DFT results

orthorhombic La4Pd3Zn (Pmm2)
functional: r2SCAN meta-GGA
average volume per atom: 26.2 Å3/atom

tetragonal Sr2Cu4Ga3Al (P-4m2)
functional: r2SCAN meta-GGA
average volume per atom: 18.8 Å3/atom

rhombohedral Pt3Li (R-3m)
functional: vdW-DF3-opt1
average volume per atom: 14.2 Å3/atom

orthorhombic CoIBr (I2_12_12_1)
functional: r2SCAN+rVV10
average volume per atom: 31.9 Å3/atom

Au (Fm-3m), +1.2% uniaxial strain along [110]
functional: PET-OMat-S (machine-learned potential)
average volume per atom: 17.9 Å3/atom
lab value: unstrained Au (Fm-3m): volume 16.88 Å³/atom (293 K, diffraction)

tetragonal Pt5Au (P4/mmm)
functional: DFT (PBEsol)
average volume per atom: 15.3 Å3/atom

trigonal Si3GeC4 (P3m1)
functional: r2SCAN meta-GGA
average volume per atom: 10.7 Å3/atom

monoclinic Mg2CdZnSe4 (Cm)
functional: DFT (PBEsol)
average volume per atom: 25.7 Å3/atom

SbAs3 (R3)
functional: r2SCAN+rVV10
average volume per atom: 25.7 Å3/atom

triclinic WSeCl4 (P-1)
functional: r2SCAN+D3(BJ)-ATM
average volume per atom: 27.0 Å3/atom

rhombohedral KSbTe2 (R3m)
functional: HSE06 hybrid DFT
average volume per atom: 35.7 Å3/atom

tetragonal Mn2Rh9Pd (P4/mmm)
functional: r2SCAN meta-GGA
average volume per atom: 13.8 Å3/atom